Simulation summary

GaHSiSr (No. 156) (biaxially strained by -1% in the (0001) plane) was studied in PBE, where its mean electron mass equals 0.28 electron masses.
Within r²SCAN+rVV10, BrMoS (No. 216) is found to have a mean electron mass of 0.78 electron masses.
Within GFN1-xTB (tight binding), C (Fd-3m) (+1.6% uniaxial strain along [001], other dimensions held) is found to have a mean electron mass of 0.38 electron masses. In experiments on unstrained C (diamond, Fd-3m), the electron mass is 0.386 m_e (single crystal, conductivity, time-resolved cyclotron resonance).
Within r²SCAN+D4, cadmium gallium selenide (CdGa2Se4) (No. 166) is found to have a mean electron mass of 0.13 electron masses. In the lab, CdGa2Se4 (I-4) shows an electron mass of 0.14 m_e (single crystal, 13 K, analysis of measured exciton spectra).
LuNbO4 (P-4m2) was studied in PBEsol (remark: doubtful), where its mean electron mass equals 0.59 electron masses.
zinc scandium oxide (ZnSc2O4) (No. 227) was studied in PBE, where its mean electron mass equals 0.43 electron masses.
Within PBEsol, lead cadmium selenide (PbCdSe2) (No. 166) (remark: doubtful: the gap is so narrow that the bands may be inverted) is found to have a mean electron mass of 0.19 electron masses.
ZrSiC2 (P3m1) (+0.8% biaxial strain in the (0001) plane) was studied in r²SCAN+D3(BJ)-ATM, where its mean electron mass equals 0.76 electron masses.
Within PBEsol, lithium fluoride (LiF) (No. 225) is found to have a mean electron mass of 0.88 electron masses.
ClHg2I (No. 107) was studied in GLLB-SC, where its mean electron mass equals 0.35 electron masses.
Bi3InS3Se3 (R3m) was studied in r²SCAN+D4, where its mean electron mass equals 0.19 electron masses.
3C-SiC (F-43m) (-1.6% uniaxial strain along [110]) was studied in PBE+D3(BJ), where its mean electron mass equals 0.29 electron masses. When unstrained SiC (zincblende, F-43m) is measured, the electron mass is 0.31 m_e.
rubidium potassium chloride (Rb3KCl4) (No. 221) was studied in PBEsol, where its mean electron mass equals 0.43 electron masses.
Within PBEsol, lithium selenide (Li2Se) (No. 225) (fixed Li2S cell) is found to have a mean electron mass of 0.34 electron masses.
rock salt magnesium selenide (No. 225) (+3% uniaxial strain parallel to [110]) was studied in r2SCAN, where its mean electron mass equals 0.31 electron masses.
Within PBE+D3(BJ), MgO (Fm-3m) is found to have a mean electron mass of 0.35 electron masses.
Within r²SCAN+rVV10, ilmenite-type NiMnO3 (R-3) is found to have a mean electron mass of 3.04 electron masses.
Within PBE, indium aluminum nitride (In2AlN3) (No. 164) (+2.4% uniaxial strain parallel to [0001]) is found to have a mean electron mass of 0.11 electron masses.
wurtzite aluminum nitride (No. 186) (biaxially strained by +1% in the (0001) plane) was studied in PBE, where its mean electron mass equals 0.29 electron masses.
Within vdW-DF, zinc silicon nitride (ZnSiN2) (No. 160) (biaxially strained by -1.5% in the (0001) plane) is found to have a mean electron mass of 0.23 electron masses.
PbFI (P4/nmm) was studied in rev-vdW-DF2, where its mean electron mass equals 0.38 electron masses.
Cd3P2S2Sn (No. 26) was studied in r²SCAN+rVV10, where its mean electron mass equals 0.13 electron masses.
Within PBE+D3(BJ), B1 magnesium sulphide (biaxially strained by -1% in the (001) plane) is found to have a mean electron mass of 0.34 electron masses.
indium gallium aluminum arsenide (InGaAlAs3) (No. 44) was studied in LDA, where its mean electron mass equals 0.04 electron masses.